First-principles data

We ran r2SCAN+rVV10 on C2H4CdCl2N4 [P21/c] and found that its calculated minimum direct band gap is 4.79 eV.
When Pb3ZnS4 [Amm2] is calculated with TPSS (remark: doubtful: it includes the strain energy of another functional's geometry), the formation enthalpy is -0.46 eV per atom.
We ran r2SCAN on L10 PdMn and found that its magnetic moment is 0.00 μB/atom.
When thulium sesquisulfide [R3̄c, No. 167] (at a temperature of 300 K) is calculated with r2SCAN, the κL is 6.2 W/(m K), the monoisotopic lattice thermal conductivity is 6.2 W/(m K), the κL at 100 nm grain size is 3.1 W/(m K), the phonon thermal diffusivity is 3.9 mm²/s, the isochoric volumetric heat capacity is 1.59 MJ/(m³ K) and the heat-capacity-weighted phonon–phonon linewidth in per cent of frequency is 1.8.
We ran r2SCAN on the Gd2S3-type yttrium(III) oxide (100) surface (top layer O, then 2 O, from the bulk band edges) and found that its E_vac − E_CBM is 3.10 eV. In the lab, Y2O3 (Ia-3) shows a surface electron affinity of 1.84 eV.
We ran r2SCAN+rVV10 on Fm-3m VN(100) on F-43m AlSb(100) and found that its shortest interatomic distance across the interface is 1.89 Å and its potential step due to the interface dipole is -0.918 eV.
When Fe₃Mn₃Li₄Te₂O₁₆ [Cm, No. 8] is calculated with r2SCAN+U, the calculated minimum direct band gap is 0.33 eV and the calculated E_gap with SO coupling is 0.21 eV.
We ran r2SCAN on Hg₂TeO₅ [C2/c, No. 15] and found that its D_calc is 9.41 g/cm³, its energy relative to competing phases is 39 meV/atom and its cohesive energy per atom is 2.88 eV per atom.
When the (011) surface of NiIr2 [Immm] (ending in half a plane of Ni over Ir) is calculated with r2SCAN, the work function Φ is 5.02 eV.
We ran r2SCAN on B2 LuZn [Pm-3m] and found that its Lu 5d projected DOS at the Fermi level (states/eV per Lu atom) is 0.98, its Lu 4f projected DOS at the Fermi level (states/eV per Lu atom) is 0.001 and its Zn 3d projected DOS at the Fermi level (states/eV per Zn atom) is 0.019.
When YPt₃ on top of AlGaAs₂(110) is calculated with r2SCAN, the specific interfacial energy is 0.27 J/m^2.
When Zn₂Cu₄TiMg [P4/mmm, No. 123] is calculated with r2SCAN, the optical dielectric constant (real part, 633 nm) is 0.40 and the dielectric loss factor ε″ at 633 nm wavelength is 15.
When ZnAg₂Sr₅ [I4/mcm, No. 140] is calculated with r2SCAN, the site-resolved magnetic moment (Zn) is 0.20 μ_B.
We ran r2SCAN+rVV10 on ZnBaSb₂ [Pnma, No. 62] and found that its Vzz(Ba) is -0.99 ×10²¹ V/m², its EFG asymmetry parameter η at the Ba site is 0.51, its absolute value of the nuclear quadrupole coupling constant of barium is 5.63 MHz, its highest nuclear quadrupole resonance frequency of barium is 2.94 MHz, its Vzz(Zn) is -1.19 ×10²¹ V/m² and its EFG asymmetry parameter η at the Zn site is 0.68.
We ran r2SCAN with HSE06 band edges on the Hᵢ defect in AlGa₇As₈ [F4̄3m, No. 216] (Δμ at the growth limit of lowest defect ΔHf) and found that its formation energy with the Fermi level at midgap is 2.16 eV.
When zinc telluride [P6₄22, No. 181] is calculated with r2SCAN+rVV10, the elastic constant C11 is 94.7 GPa, the elastic constant C12 is 32.3 GPa, the elastic constant C13 is 40.4 GPa, the elastic constant C33 is 101 GPa and the elastic constant C44 is 33.4 GPa.
When Li₆NaRbSi₈O₂₀ [C2/m, No. 12] is calculated with r2SCAN+rVV10, the calculated band gap is 4.78 eV.
When Np₂MgCaO₈ [Cmmm, No. 65] is calculated with r2SCAN, the calculated band gap is 1.45 eV.
We ran r2SCAN on Ga₃Pt₄PdSr₂ [P4̄m2, No. 115] and found that its Vzz(Sr) is 3.32 ×10²¹ V/m², its EFG asymmetry parameter η at the Sr site is 0.02, its absolute value of the nuclear quadrupole coupling constant of strontium is 24.5 MHz, its highest nuclear quadrupole resonance frequency of strontium is 4.09 MHz, its Vzz(Pd) is -0.97 ×10²¹ V/m² and its EFG asymmetry parameter η at the Pd site is 0.00.
We ran PBEsol ΔSCF, scaled to measurement on Y₃O₄Br [Cmcm, No. 63] and found that its estimated lowest 4f→5d absorption energy of Ce³⁺ is 3.29 eV.
We ran r2SCAN+rVV10 on the cubic MnO(100)/TiO₂(100) (P4₂/mnm) interface, lattice match 2 and found that its work of interfacial separation is 1.05 J/m^2, its shortest interatomic distance across the interface is 2.07 Å and its potential step due to the interface dipole is -1.78 eV.
We ran r2SCAN on CuIn3P2S2 [P-4m2] and found that its Vzz(S) is 6.16 ×10²¹ V/m², its EFG asymmetry parameter η at the S site is 0.90, its absolute value of the nuclear quadrupole coupling constant of sulfur is 10.3 MHz and its highest nuclear quadrupole resonance frequency of sulfur is 5.83 MHz.
When Sr2BiIn3O8 [R3m] is calculated with r2SCAN, the average electron effective mass is 0.69 mₑ.
We ran r2SCAN on AlGaCu₂Ni₂Ti₂ [P4̄m2, No. 115] and found that its NN Ni–Al separation is 2.54 Å, its NN Ti–Ni separation is 2.54 Å, its NN Ti–Cu separation is 2.55 Å and its NN Cu–Ga separation is 2.56 Å.
We ran r2SCAN+rVV10 on glassy Si₀.₈₉Y₀.₁₁O₁.₉₄₅ (remark: a learned potential made the glass; the cells have voids) and found that its Cahill-Pohl minimum thermal conductivity at 300 K is 0.92 W/(m K), its high-temperature amorphous limit of thermal conductivity (Cahill–Pohl) is 1.0 W/(m K), its longitudinal sound velocity vl is 5.07 km s⁻¹ and its transverse sound speed cT is 3.07 km s⁻¹.
When InAu₃Sr₂Ge₄ [P4̄m2, No. 115] is calculated with r2SCAN, the Im ε_inter at ħω = 0.5 eV is 73, the Im ε_inter at ħω = 0.75 eV is 41, the Im ε_inter at ħω = 1 eV is 20, the Im ε_inter at ħω = 1.25 eV is 15, the Im ε_inter at ħω = 1.5 eV is 14 and the Im ε_inter at ħω = 2 eV is 18.
We ran r2SCAN on CaSc4S6 [Cmcm] and found that its NN Sc–S separation is 2.52 Å and its NN Ca–S separation is 2.76 Å.
We ran HSE06 on Al₃GaSbAs₃ [P3m1, No. 156] and found that its calculated band gap is 0.72 eV.
When Cu₂Pd₄Ni₃ [C2/m, No. 12] is calculated with r2SCAN, the Ni 3d projected DOS at the Fermi level (states/eV per Ni atom) is 1.22, the Pd 4d projected DOS at the Fermi level (states/eV per Pd atom) is 0.44 and the Cu 3d projected DOS at the Fermi level (states/eV per Cu atom) is 0.19.
We ran r2SCAN on Fe₃CrB₂ [Fmm2, No. 42] and found that its free-carrier plasma energy without interband screening is 3.14 eV, its smallest principal Drude plasma energy ħω_p is 2.66 eV, its ħω of the lowest plasmon is 10.94 eV, its solar absorptivity of the opaque material is 41 %, its T_lum (film thickness 10 nm) is 15 % and its hyperbolic bandwidth is 0.00 eV.
We ran r2SCAN on LiPuNb2N4 [P2/m] and found that its magnitude of the Pu spin magnetic moment with spin-orbit coupling is 3.67 μ_B.
When ZnCaSrP₂ [Cmc2₁, No. 36] is calculated with r2SCAN + SOC (remark: The undoped crystal's own electrons and holes change the coefficient by 10 μV/K or more up to 10¹⁸ per cm³ at 600 K and up to 10¹⁹ at 900 K, and the second set's often at heavier doping and lower temperature too. Those values hang on the gap, and on giving electrons and holes the same relaxation time. r2SCAN usually makes a gap too narrow. HSE06 gives these bands a gap of 0.99 eV), the 300 K thermoelectric power (TEP) without doping is 134 μV K⁻¹ and the 600 K thermoelectric power (TEP) without doping is 39 μV K⁻¹.